DFT results

CuP₄Se₃Cl (space group #14) / r²SCAN+rVV10 / average net Bader charge per Cu atom: 0.55 e / average net Bader charge per P atom: 0.19 e / average net Bader charge per Se atom: -0.22 e / average net Bader charge per Cl atom: -0.64 e
Sn₃S₂I₂ (space group #12) / r²SCAN+rVV10 / energy spacing of the two uppermost valence bands: 0.53 eV
Hf₂TeS₆ (space group #12), at 300 K / r²SCAN+rVV10 / frequency at which the normalised accumulated lattice thermal conductivity reaches 50%: 33 1/cm / frequency at which the normalised accumulated lattice thermal conductivity reaches 90%: 111 1/cm
Cs2(N3)I (space group P4/mbm) / r²SCAN+rVV10 / modulus of the iodine nuclear quadrupole coupling e²Qq/h: 36.1 MHz / highest-frequency I NQR line: 10.8 MHz
Mn2PdTe6 (space group P-31m) / r²SCAN+rVV10 / Fermi-level DOS projected onto Mn 3d orbitals (per eV per Mn atom): 0.24 / Fermi-level DOS projected onto Pd 4d orbitals (per eV per Pd atom): 0.22 / Fermi-level DOS projected onto Te 5s orbitals (per eV per Te atom): 0.016 / Fermi-level DOS projected onto Te 5p orbitals (per eV per Te atom): 0.43
Al₂GaN₃ (space group #8), Mg_Ga, site 2a at 0.33 0 0.66 / r²SCAN with HSE06 band edges (remark: further charges may be stable) / unpaired electron number in the q = 0 state: 1 / unpaired electron number in the q = -1 state: 0.00
Sn2PtS4Se2 (space group C2/m), -0.5% biaxial strain in the (100) plane / rev-vdW-DF2 / average volume per atom: 23 Å^3/atom
Cr(110) bonded to rock salt-structured ZrN(001) / r²SCAN+rVV10 / work of separation: 2.55 J/m2 / work of adhesion (limited to the metal's work of cohesion): 2.55 J/m2 / wetting angle: 101 degrees / interface spacing: 2.40 Å
GaScO₃ (space group #148) / r2SCAN / specific heat at constant volume at 298 K: 0.580 J/(g K)
ZnS0.3125Se0.6875/GaAs0.6875P0.3125 on GaAs(110) / HSE06 with spin–orbit coupling (remark: this method failed a lab check: barrier for electrons) / CBM of GaAs₀.₆₈₇₅P₀.₃₁₂₅ relative to ZnS₀.₃₁₂₅Se₀.₆₈₇₅: 0.083 eV
Ca2SnO4 (space group Pbam) / r2SCAN / average volume per atom: 13 Å^3/atom [experiment: volume = 13.02 Å³/atom (diffraction)]
Sr2V3O9 (space group Cc) / r²SCAN+U / D_calc: 4.23 g/cm3 / energy relative to competing phases: -6 meV per atom